rubidium copper fluoride (RbCuF3) (Pbam) by r2SCAN meta-GGA -> computed band gap 0.9 eV
magnesium titanium fluoride (MgTiF6) (R-3), spin polarization neglected by r2SCAN meta-GGA -> computed band gap 5.3 eV
YRhTe (F-43m) by HSE06 hybrid DFT -> computed band gap 1.0 eV
BiNaP2S6 (Pc) by DD-RSH-CAM with spin-orbit coupling -> computed band gap 2.0 eV
CsLa2Br4Cl (I4/mcm) by r²SCAN+rVV10 -> computed band gap 0.3 eV
chalcopyrite AlCuS2 (I-42d) by DD-r²SCANH with spin-orbit coupling -> computed band gap 3.5 eV; vs measured: band gap = 3.49 eV (300 K, optical)
Sn2BO3Cl (P321) by DD-r²SCANH with spin-orbit coupling -> computed band gap 4.4 eV
Cu3Au-type Zn3Ti by DFT (PBE) -> computed band gap 0.0 eV
potassium nickel sulfide (K2NiS2) (Ibam) by r²SCANh -> computed band gap 2.3 eV
CsNaBe2Cl6 (P1) by r²SCAN+rVV10 -> computed band gap 6.5 eV
Ag-Cu-Ru compound Ag2CuRu (P3m1), in the unit cell of Ag2CuAl by revPBE -> computed band gap 0.0 eV
PdP2Br6 (R-3) by rev-vdW-DF2 -> computed band gap 1.1 eV
LiGeReO6 (P312) by HSE06 hybrid DFT -> computed band gap 2.7 eV
cesium cobalt fluoride (Cs3Co2F9) (P1) by r²SCAN+U -> computed band gap 2.3 eV
PbZrO2Se (P4/mmm), at 7.5 GPa by DFT (PBE) -> computed band gap 0.9 eV
Ni3Sn2S2 (R-3m) by DFT (PBE) -> computed band gap 0.0 eV; vs measured: band gap = 0 eV (metallic, no gap)
Rb-Cu-Au compound RbCuAu2 (P6/mmm) by r²SCAN+rVV10 -> computed band gap 0.0 eV
potassium chromium oxide (KCr3O8) (C2/m) by HSE06 hybrid DFT -> computed band gap 3.0 eV
tetragonal CuI by r²SCAN+D3 -> computed band gap 2.1 eV; vs measured: CuI (F-43m): band gap = 3.1 eV (approximate value)
cesium lithium mercury bromide (CsLiHg2Br6) (P1) by DD-RSH-CAM with spin-orbit coupling -> computed band gap 4.6 eV
copper molybdenum sulfide (Cu2MoS4) (P-42m) by r²SCAN+rVV10 -> computed band gap 1.1 eV
CaAl2As2 (R-3m), start: HSE06 by GW (G0W0@HSE06) -> computed band gap 1.2 eV
aluminum indium phosphide (AlInP2) (P-4m2) by r2SCAN meta-GGA -> computed band gap 1.9 eV; vs measured: Al0.5In0.5P (alloy, F-43m): smallest direct gap = 2.69 eV (film, 5 K)
strontium niobium oxide (Sr2Nb2O7) (P2_1) by r2SCAN meta-GGA -> computed band gap 3.3 eV; vs measured: Sr2Nb2O7 (phase not stated): band gap = 3.9 eV (indirect, with tail to 3.4 eV, photoelectrolysis quantum efficiency)